First-principles data

* α-magnesium antimonide: SCAN unit-cell edge length a 4.552 Å, c-axis length 7.221 Å [lab value: a = 4.55, c = 7.22 Å (powder X-ray diffraction)]